First-principles data

At the r2SCAN level, rhombohedral C3S (at a temperature of 600 K) shows a 50% thermal conductivity accumulation frequency of 83 cm⁻¹ and a 90% thermal conductivity accumulation frequency of 167 cm⁻¹.
At the r2SCAN level, CoInPaS$_{3}$ (Cmcm) shows a plasma energy ħω_p of 0.88 eV, an RMS Fermi velocity of 1.73 ×10⁵ m/s, a ρλ of 120 ×10⁻¹⁶ Ω m², a smallest principal plasma frequency of 0.28 eV, a maximum plasma frequency of 1.39 eV and a resistivity–mean free path product along the best axis of 50.3 ×10⁻¹⁶ Ω m².
At the revPBE level, CeCoIn5 (P4/mmm) shows a volume per atom of 23.9 A^3/atom. Experimentally, it has a volume of 22.80 Å³/atom (diffraction).
At the r2SCAN+rVV10 level, Ba$_{3}$LaInS$_{6}$ (R-3c) shows an electron effective mass in the ab plane of 0.61 m₀ and a m$_{e}$*[001] of 0.45 m₀.
At the PET-MAD-S 1.6 (machine-learned potential) level, SrZnCdGa2 (C2) shows a volume per atom of 21.6 A^3/atom.
According to r2SCAN, Na$_{3}$BiCd$_{2}$O$_{6}$ (C2/m) has an energy above the convex hull of 0.0 meV/atom, a cohesive energy of the solid of 3.53 eV atom⁻¹, a mass density of 6.36 g/cm³ and a spin-orbit-corrected formation energy per atom of -1.432 eV atom⁻¹.
According to r2SCAN, ZrV$_{2}$Ga$_{2}$ (I4/mmm) has a R at λ = 450 nm of 54 %, a R at λ = 550 nm of 54 %, a R at λ = 633 nm of 54 % and a R at λ = 650 nm of 53 %.
According to r2SCAN+rVV10, C$_{22}$H$_{24}$CuN$_{14}$O$_{6}$ (P-1) has a Cu 3d PDOS per atom integrated over occupied states of 9.3, a centre of gravity of the occupied Cu 3d states with respect to the top of the valence band of -2.17 eV, a C 2p PDOS per atom integrated over occupied states of 2.5, a centre of gravity of the occupied C 2p states with respect to the top of the valence band of -5.31 eV, an O 2p PDOS per atom integrated over occupied states of 4.8 and a centre of gravity of the occupied O 2p states with respect to the top of the valence band of -3.53 eV.
At the PBEsol level, CaMnWO$_{6}$ (P312) shows a G$_{H}$ of 53.21 GPa, a polycrystalline Young's modulus (Hill) of 138.1 GPa, a second-order elastic constant C$_{11}$ of 251.8 GPa, a second-order elastic constant C$_{12}$ of 112.7 GPa, a second-order elastic constant C$_{13}$ of 67.98 GPa and a second-order elastic constant C$_{33}$ of 119.6 GPa.
At the r2SCAN level, Ca$_{2}$Zn$_{3}$In (Cm) shows an average QTAIM charge of Ca of 1.36 e, an average QTAIM charge of Zn of -0.63 e and an average QTAIM charge of In of -0.83 e.
According to r2SCAN+rVV10, Ta$_{2}$Se(001) on tetragonal GeO$_{2}$(100) (remark: this method failed a lab check: work of separation) has a work of separation W$_{sep}$ of 0.419 J/m2.
At the r2SCAN level, SrY$_{3}$In$_{4}$ (P4/mmm) shows a size of the In NMR quadrupolar coupling C$_{Q}$ of 18.3 MHz and a highest NQR transition frequency for In of 2.85 MHz.
According to r2SCAN, In$_{2}$Al$_{4}$AsSb$_{5}$ (P3m1) (in the unit cell of Ga$_{2}$Al$_{4}$AsSb$_{5}$) has a frequency of the lowest Γ-point optical mode (negative values denote imaginary frequencies) of 24.39 cm⁻¹.
At the r2SCAN+rVV10 with HSE06 band edges level, RbI(110) covered by AlF$_{3}$(01-12) shows a VBO (AlF$_{3}$ − RbI) of -5.53 eV and a CBO (AlF$_{3}$ − RbI) of 0.61 eV.
At the r2SCAN level, BaCaPd$_{4}$Si$_{4}$(103) (P4/mmm) shows a γ$_{surf}$ of 0.89 J/m2.
At the HSE06 level, SnNSe (P2$_{1}$/c) shows an electronic contribution to the dielectric constant of 10.1, a RI of 3.18, a birefringence magnitude of 1.893, a sub-bandgap reflectance of 0.272 and an electronic polarizability of 15.0 Å³ per formula unit.
At the r2SCAN level, Y$_{6}$IrSe$_{5}$ (C2/m) shows a bulk modulus B of 64 GPa.
At the r2SCAN level, Fe$_{2}$NbSn (Fm-3m) shows a magnetic moment of 0.00 μ_B/atom.
According to r2SCAN+rVV10 with HSE06 band edges, the TiGa$_{3}$(001)/HoN(100) interface (remark: this method failed a lab check: a barrier's change between two metals on one substrate; 4f levels left out) has an electron Schottky barrier of -0.304 eV and a hole Schottky barrier of 1.13 eV.
According to r2SCAN+rVV10, TeSe$_{2}$ (P2$_{1}$/c) has a Te 5s PDOS per atom integrated over occupied states of 1.9, a centre of gravity of the occupied Te 5s states with respect to the top of the valence band of -11.03 eV, a Te 5p PDOS per atom integrated over occupied states of 3.8, a centre of gravity of the occupied Te 5p states with respect to the top of the valence band of -2.95 eV, a Se 4p PDOS per atom integrated over occupied states of 4.2 and a centre of gravity of the occupied Se 4p states with respect to the top of the valence band of -3.44 eV.
At the r2SCAN+U level, RaNi$_{3}$V$_{2}$O$_{8}$(OH)$_{2}$ (R-3m) shows a volume per atom of 11.8 A^3/atom.
At the r2SCAN with HSE06 band edges level, $\mathrm{v_{Se}}$ in ZnAlAsSe (R3m) (remark: further charges may be stable) shows a (0/+2) CTL above the VBM of 0.99 eV, a (0/+2) CTL below the CBM of 1.43 eV, a (-2/0) CTL above the VBM of 1.92 eV and a (-2/0) CTL below the CBM of 0.50 eV.
According to vdW-DF, Pb$_{2}$Se$_{3}$ (R-3c) (biaxially strained by +1% in the (0001) plane) has a DOS near E$_{F}$ (about ±0.2 eV) of 0.886 states/eV per atom.
According to rVV10, PtSeTe (C2/m) (+2.25% shear, axes [010] and [001]) has a frequency of the lowest Γ-point optical mode (negative values denote imaginary frequencies) of 69.94 cm⁻¹.
According to r2SCAN+U, Li2AgNiF6 (P1) has an electron effective mass in a direction tilted 4 degrees from the c axis of 1.7 m₀ and an electron effective mass at 12° from the a axis of 5.1 m₀.
At the r2SCAN level, Mg$_{8}$Pd$_{2}$Pt (C2/m) shows a DOS(E$_{F}$) of 0.32 per eV per atom.
At the r2SCAN+U level, SrNi(SO4)2 (R-3) shows an rms vibrational amplitude of strontium along a single axis at T = 298 K of 0.104 Å, an rms vibrational amplitude of nickel along a single axis at T = 298 K of 0.077 Å, an rms vibrational amplitude of sulfur along a single axis at T = 298 K of 0.073 Å and an rms vibrational amplitude of oxygen along a single axis at T = 298 K of 0.096 Å.
According to r2SCAN, Sr$_{2}$Al$_{2}$Ge$_{2}$P (C2/m) has an ε$_{2}$^inter(3 eV) of 15 and an ε$_{2}$^inter(5 eV) of 8.6.
At the r2SCAN+rVV10 level, CdIn$_{2}$Se$_{2}$S$_{2}$ (C2) shows a formation energy of -0.73 eV atom⁻¹.
At the r2SCAN level, the (201) surface of TlAgTe (Pnma) shows a γ$_{surf}$ of 0.25 J/m2.
At the PBEsol level, Li$_{3}$Mn$_{5}$Ni$_{5}$Ge$_{5}$ (I-4m2) shows a mean current spin polarization ⟨P⟩ (e-ph scattering only) of 100 %, a maximum spin polarization of the phonon-limited current over all directions of 100 %, an absolute value of the average spin polarisation of the phonon-limited current of 100 % and a phonon-limited resistivity along the most conductive direction at 300 K of 12.41 micro-ohm cm.
At the HSE06 level, HgAlSe$_{2}$ (I4/mcm) shows a calculated E$_{gap}$ of 0.00 eV.